First-principles data

Calculations on orthorhombic Hf3ZrNi2 in Cmcm with r2SCAN yield an interband ε_2 at 3 eV of 12 and an interband ε_2 at 5 eV of 6.5.
Calculations on phosphorus substituting for oxygen (site 2 of 2) in rhombohedral LaScBi2O6 in R3 (on 1 of 24 sublattice sites) with OFR2 (remark: doubtful: it includes the strain energy of another functional's geometry) yield a substitution energy E_sub of 5.23 eV.
With r2SCAN+rVV10, we obtain for monoclinic PdSbTe in P21/c an interband ε_2 at 3 eV of 15 and an interband ε_2 at 5 eV of 5.8.
With HSE06, we obtain for manganese substituting for zinc (site 4 of 5) in monoclinic CdZn5O6 in Pm (on 1 of 10 sublattice sites) a calculated electronic gap between occupied and empty levels of 1.107 eV, a total magnetization of the cell of 5 μ_B and a maximum local spin moment of 4.225 μ_B.
Calculations on CsBeAsO4 in Pna21 with r2SCAN yield a highest longitudinal piezoelectric constant e of 0.23 C/m², a longitudinal piezoelectric d constant maximised over direction of 4.3 pC/N, a largest shear piezoelectric strain coefficient of 8.4 pC/N, an abs(d_h) of 1.0 pC/N, an effective g_33 along the optimum direction of 67.3 mV m/N and a largest squared thickness coupling factor of 0.9 %.
Calculations on cubic Cu4Al in P213 (calculated at 300 K) with r2SCAN yield a median heat-carrier MFP of 19 nm, a median heat-carrier speed of 2.5 km/s and a median phonon lifetime (heat-carrying modes) of 6.0 ps.
With r2SCAN, we obtain for tetragonal ZrCo2RuB in P4/mmm an average imaginary part of the interband relative permittivity (800–2500 nm) of 22.
With r2SCAN, we obtain for tetragonal La2MoC2 in P42/mnm a real part of the dielectric function at 633 nm of 3.5 and an imaginary permittivity ε″ at 633 nm of 21.
With r2SCAN+rVV10, we obtain for monoclinic SrPb2MgCl8 in P2/m a Pb 6s orbital occupancy per atom of 2.0, a Pb 6s-band center vs. VBM (occupied states) of -5.91 eV, a Pb 6p orbital occupancy per atom of 1.2, a Cl 3p orbital occupancy per atom of 5.6 and a Cl 3p-band center vs. VBM (occupied states) of -1.92 eV.
Calculations on antisite niobium on the copper sublattice in monoclinic CuNb13O33 in C2/m with DD-RSH-CAM (remark: By its imaginary polar vibration the perfect crystal would distort at 0 K, and these numbers are for the undistorted form) yield a charge-state transition level (2+/3+) referenced to the VBM of 2.71 eV and a charge-state transition level (2+/3+) under the CBM of 0.31 eV.
Calculations on monoclinic La8RuRh2 in C2/m with r2SCAN yield an electronic density of states at the Fermi level N(E_F) of 0.96 per eV per atom.
With rSCAN, we obtain for orthorhombic Pt2Au in Immm a DOS near E_F (about ±0.2 eV) of 1.288 states/eV per atom and a mean magnitude of the group velocity on the Fermi surface of 3.538 10⁵ m/s.
With r2SCAN+rVV10, we obtain for P63/mmc Er(10-10) on Pnma GeS(100) (remark: this method failed a lab check: work of separation) a separation work of 2.37 J/m2.
Calculations on trigonal FeCuSb2 in P-3m1 with r2SCAN yield a net magnetization of 0.00 μB per atom.
With HSE06, we obtain for hexagonal YZrPt4Al2 in P-6m2 a DOS near E_F (about ±0.2 eV) of 0.495 states/eV per atom.
Calculations on orthorhombic Nd2AuP3 in Pnma with r2SCAN yield a σ_abs/V for a small spherical nanoparticle in water at λ = 400–700 nm of 11 μm²/μm³ and a σ_abs/V for a small spherical nanoparticle in water at λ = 700–1350 nm of 3.6 μm²/μm³.
With r2SCAN+rVV10, we obtain for tetragonal Cs2TaSeBr5 in I4mm a calculated lowest direct bandgap including spin-orbit interaction of 1.84 eV.
With r2SCAN + SOC, we obtain for orthorhombic Ca3Te2Se in Immm a Δ_SO of 0.75 eV, a magnitude of the valence-band spin splitting of 0.00 meV, a coefficient α of the SOC-induced valence-band spin splitting of 0.00 eV Å, a conduction-band spin splitting of 0.00 meV and a CB spin-splitting coefficient α of 0.00 eV Å.
With r2SCAN, we obtain for La3Pd2In9 in Immm a 5d-projected local density of states at the Fermi level per eV per lanthanum atom of 0.71, a 4f-projected local density of states at the Fermi level per eV per lanthanum atom of 0.070, a 4d-projected local density of states at the Fermi level per eV per palladium atom of 0.17, a 5s-projected local density of states at the Fermi level per eV per indium atom of 0.055 and a 5p-projected local density of states at the Fermi level per eV per indium atom of 0.17.
With r2SCAN, we obtain for TaRh2Cu in P4/mmm a bare conduction-electron plasma energy E_p of 3.40 eV, a minimum unscreened ħω_p over polarizations of 3.15 eV, an energy of the lowest plasmon mode of 14.20 eV, a solar absorptance α_s (opaque) of 42 %, a visible transmittance T_vis at a film thickness of 10 nm of 10 % and a width of the photon-energy range with hyperbolic dispersion of 0.00 eV.
With r2SCAN+U shifted to the HSE06 gap, we obtain for rhombohedral LaCoO3 a calculated optical absorption onset relative to E_g of 0.23 eV, a threshold energy for direct absorption of 10 per micrometer of 3.12 eV, an optical absorption coefficient for vertical transitions at a wavelength of 589 nm of 0.00 per μm and a theoretical maximum power conversion efficiency of a 0.5 μm thick solar cell from direct absorption of 5.7 %.
With r2SCAN+rVV10, we obtain for CrS6F2 in C2/m a layer thickness d (between outermost atomic centres) of 3.34 angstrom, a basal spacing of the crystal of 5.27 angstrom and a shortest interlayer contact distance d_min of 2.93 angstrom.
With DD-r2SCANH, we obtain for keatite (SiO2) (shear strain of +3.6% between the [001] and [110] directions) a calculated smallest direct gap of 10.24 eV. Experimentally, unstrained SiO2 (P42/mnm) has an optical gap of 8.75 eV (single crystal, 290 K, optical absorption threshold).
Calculations on monoclinic RbCuCl3 in C2/c with r2SCAN yield a modulus of rigidity of 7.5 GPa, a modulus of elasticity of 19.3 GPa, a ν of 0.29, a ρ_calc of 3.27 g/cm³, a bulk modulus of 15.4 GPa and a universal anisotropy of 1.6.